Computed values

We ran DFT-r2SCAN on L12 PbPd$_{3}$ and found that its solar-weighted absorptance of a planar surface is 34 %, its localized surface plasmon resonance quality factor −ε$_{1}$/ε$_{2}$ at 633 nm is 0.43, its reflectance at 633 nm is 71 % and its light transmittance τ$_{v}$ of a layer of thickness 10 nm under daylight illumination is 14 %.

When orthorhombic AlCd$_{2}$SbSe$_{2}$ (#44) is calculated with a calculation of effective masses (r2SCAN on HSE06's structure, without spin-orbit coupling), the lowest hole effective mass in any crystal direction is 0.14 m_e, the hole effective mass in the heaviest direction is 14.39 m_e, the separation ΔE between the top valence band and the next lower band at the hole band edge is 0.30 eV, the minimum energy separation to the next conduction band for states near the CBM is 1.80 eV, the closest approach in energy of the top valence band to the next lower band around the VBM is 0.22 eV and the mean m* of the heavier charge carrier (r²SCAN) is 0.36 m_e.

We ran r2SCAN+U on orthorhombic TcCrLiO$_{4}$ (#36) and found that its maximum magnetic moment on an individual atom is 2.47 μ_B, its magnetization is 0.00 T and its energy advantage of parallel spin alignment over the best alternative arrangement is -121.7 meV per magnetic atom.

We ran DFT-r2SCAN on tetragonal Sn$_{3}$Pt$_{2}$NiMg$_{3}$ (#119) and found that its cell volume per atom is 20.1 A^3/atom.

When orthorhombic TiCr$_{2}$La$_{2}$BaO$_{9}$ (#65) is calculated with PBEsol+DMFT at 600 K, paramagnetic, the largest DMFT instantaneous local moment m$_{inst}$ along the spin quantisation axis is 3.02 μ_B and the largest long-lived local moment along one axis in paramagnetic DMFT is 2.9 μ_B.

We ran vdW-DF-cx on monoclinic SnMgI$_{4}$ (#12) and found that its net magnetization is 0.00 Bohr magnetons per atom.

When triclinic Mg$_{2}$B$_{2}$O$_{5}$ is calculated with DFT-r2SCAN, the electron band mass is 0.49 m_e.

When TiSi11N16 (P-4) is calculated with DFT-r2SCAN, the formation enthalpy is -1.19 eV per atom.

When Sr2MnO2Cl2 (I4/mmm) is calculated with DFT-r2SCAN, the mass per unit volume is 4.26 g/cm³, the E$_{hull}$ (compound itself excluded from the hull) is 16 meV per atom and the E$_{coh}$ is 4.80 eV per atom.

We ran r2SCAN, for the best-conducting or the mean polarisation on cubic Mg$_{3}$SrP (#221) (remark: above a zero of ε1 at 1.24 eV that is too damped to count) and found that its lowest plasmon energy ħω_p (highest-conductivity or averaged polarization) is 11.65 eV.

We ran DFT-r2SCAN on wurtzite ZnS and found that its electron band mass is 0.20 m_e. In the lab, it shows an electron mass of 0.28 m_e (experimental value quoted from Madelung's 1992 compilation).

When hexagonal Hf$_{4}$AsTe$_{3}$ (#194) is calculated with the learned potential PET-MAD, at its own relaxed structure and not DFT's, the MLIP-relaxed volume is 22.67 A^3/atom, the ML-potential energy of formation for structures optimised with the same potential is -0.838 eV per atom and the energy relative to competing phases from a machine-learning potential at its own optimized geometries is 97 meV per atom.